DFT results

| Compound | Symmetry | System | Theory | Result | lab value |
|---|---|---|---|---|---|
| Zn4SSe2Te | Pmm2 | - | HSE06 | theoretical smallest valence-to-conduction band gap at the same k-point 2.101 eV | - |
| Y3CuZrS7 | P63mc | - | HSE06 | theoretical smallest valence-to-conduction band gap at the same k-point 2.645 eV | - |
| hexagonal close-packed argon | - | - | GW (G₀W₀@r2SCAN) | theoretical smallest valence-to-conduction band gap at the same k-point 13.61 eV | Ar (solid, Fm-3m): band gap 13.85 eV (exciton series limit, solidified gas, electron energy loss) |
| Sn2O3 | C2/m | +1% biaxial strain in the (001) plane | GW (G₀W₀@PBEsol) | theoretical smallest valence-to-conduction band gap at the same k-point 3.029 eV | - |
| Sb2AsS2 | C2/m | at 1 GPa | r2SCAN | theoretical smallest valence-to-conduction band gap at the same k-point 0.501 eV | - |
| tungsten(VI) oxide | No. 113 | - | HSE06 | theoretical smallest valence-to-conduction band gap at the same k-point 2.529 eV | WO3 (P21/c): smallest direct gap 3.5 eV (direct optical gap, photoelectrochemical) |
| pyrite-type SnN2 | - | - | HSE12s | theoretical smallest valence-to-conduction band gap at the same k-point 2.745 eV | - |
| ReAlSn | No. 129 | - | HSE06 | theoretical smallest valence-to-conduction band gap at the same k-point 1.260 eV | - |
| BaSrPb2Se4 | No. 10 | - | HSE06 | theoretical smallest valence-to-conduction band gap at the same k-point 2.141 eV | - |
| LaAuS2 | No. 12 | (0 1 0) surface, 4.6 Å film | r2SCAN+D3(BJ) | theoretical smallest valence-to-conduction band gap at the same k-point 2.556 eV | - |
| wurtzite BeSe | P63mc | +1.5% shear strain between [1-100] and [11-20] | DD-r2SCANH | theoretical smallest valence-to-conduction band gap at the same k-point 5.493 eV | unstrained BeSe (zincblende, F-43m): smallest direct gap 5.5 eV (direct gap at zone centre) |
| MgZn2SeTe2 | P3m1 | +3.6% uniaxial strain along [0001], other dimensions held | HSE06 | theoretical smallest valence-to-conduction band gap at the same k-point 1.376 eV | - |
| CdZnS2 | P-4m2 | +1.6% uniaxial strain along [001] | DSH | theoretical smallest valence-to-conduction band gap at the same k-point 2.925 eV | - |
| ordered Cd0.6Zn0.4Te | No. 160 | -1.5% uniaxial strain along [11-20] | optB88-vdW | theoretical smallest valence-to-conduction band gap at the same k-point 0.537 eV | Cd0.6Zn0.4Te (alloy, F-43m): band gap 1.84 eV (film, 4.5 K, exciton photoluminescence plus binding energy) |
| Ga2Al2NP3 | No. 8 | - | SCAN+rVV10 | theoretical smallest valence-to-conduction band gap at the same k-point 0.825 eV | - |
| ordered Ba0.5Sr0.5Te | No. 166 | - | HSE03 | theoretical smallest valence-to-conduction band gap at the same k-point 2.759 eV | - |
| ordered Mg0.5Hg0.5Te | No. 31 | +0.75% uniaxial strain along [010] | rev-vdW-DF2 | theoretical smallest valence-to-conduction band gap at the same k-point 0.491 eV | - |
| K2PtSe2 | No. 71 | +2.25% shear strain between [100] and [010] | HSE06 | theoretical smallest valence-to-conduction band gap at the same k-point 2.606 eV | - |
| silver tetracyanoborate | No. 215 | +0.8% uniaxial strain along [001] | HSE06 | theoretical smallest valence-to-conduction band gap at the same k-point 6.160 eV; E(ε) − E(0) 0.046 meV/atom; uniaxial stress σ (positive in tension) 0.054 GPa | - |
| Mg2CdZn2Se5 | No. 119 | on the lattice of Mg2CdZn2S5 | B3PW91 | theoretical smallest valence-to-conduction band gap at the same k-point 3.525 eV | - |
| LuGaO3 | No. 74 | - | HSE06 | theoretical smallest valence-to-conduction band gap at the same k-point 5.365 eV | - |
| C5Cl3MnO5Sn | No. 14 | -2% biaxial strain in the (001) plane | r2SCAN | theoretical smallest valence-to-conduction band gap at the same k-point 3.886 eV | - |
| MgGa2GeO6 | No. 146 | - | r2SCAN0 | theoretical smallest valence-to-conduction band gap at the same k-point 6.275 eV; optical transition energy (median) 13.71 eV | - |
| LaTiAlGe2 | No. 119 | (1 0 0) surface, 4.1 Å film | LDA | theoretical smallest valence-to-conduction band gap at the same k-point 0.287 eV | - |
| ordered LiSe0.75S0.25 | No. 156 | - | DD-r2SCANH | theoretical smallest valence-to-conduction band gap at the same k-point 1.717 eV | - |
| AsOF | P21/c | - | rev-vdW-DF2 | theoretical smallest valence-to-conduction band gap at the same k-point 3.852 eV | - |
| C10H20MgO12 | No. 2 | at 1 GPa | HLE17 | theoretical smallest valence-to-conduction band gap at the same k-point 3.610 eV | - |
| MgK2SiSe4 | No. 121 | - | HSE06 | theoretical smallest valence-to-conduction band gap at the same k-point 2.619 eV; hole conductivity effective mass (directional harmonic mean) 1.231 m0 | - |
| wurtzite cadmium(II) oxide | - | (11-20) surface, 14.5 Å film | HSE06 | theoretical smallest valence-to-conduction band gap at the same k-point 1.476 eV | bulk CdO (rocksalt, Fm-3m): smallest direct gap 2.3 eV (optical band gap) |
| Cs2KYBr6 | No. 225 | +3.6% biaxial strain in the (001) plane, other dimensions held | HSE06 | theoretical smallest valence-to-conduction band gap at the same k-point 5.281 eV; E(ε) − E(0) 10.07 meV/atom; ⟨σ∥⟩ (tension positive) 0.978 GPa | - |
| orthorhombic tridymite (silicon dioxide) | No. 20 | - | HSE06 | theoretical smallest valence-to-conduction band gap at the same k-point 7.408 eV | SiO2 (P42/mnm): optical gap 8.75 eV (single crystal, 290 K, optical absorption threshold) |
| CdTiSeO6 | P312 | - | evGW0@r2SCAN | theoretical smallest valence-to-conduction band gap at the same k-point 4.286 eV | - |